Be4 K1 Li2 Na1 P4 in C2/m
functional: DFT (PBEsol)
volume: 16 Å³/atom

Ca3 S7 Sn2 in Ima2, 119Sn Mössbauer spectrum
functional: r2SCAN+rVV10
⟨δ⟩ relative to CaSnO<sub>3</sub> or SnO<sub>2</sub>: 1.30 mm/s

Ag3 F7 Hf1 in Cm, self-trapped hole
functional: DFT (r2SCAN)
E<sub>trap</sub>: 1.54 eV
energy level above the valence band maximum: 3.00 eV
lattice distortion energy: 1.46 eV

Na2 Nb4 O11 in R-3c
functional: DFT (r2SCAN)
volume: 12 Å³/atom
experiment: Na2 Nb4 O11 (C2/c): volume 12.01 Å³/atom (diffraction)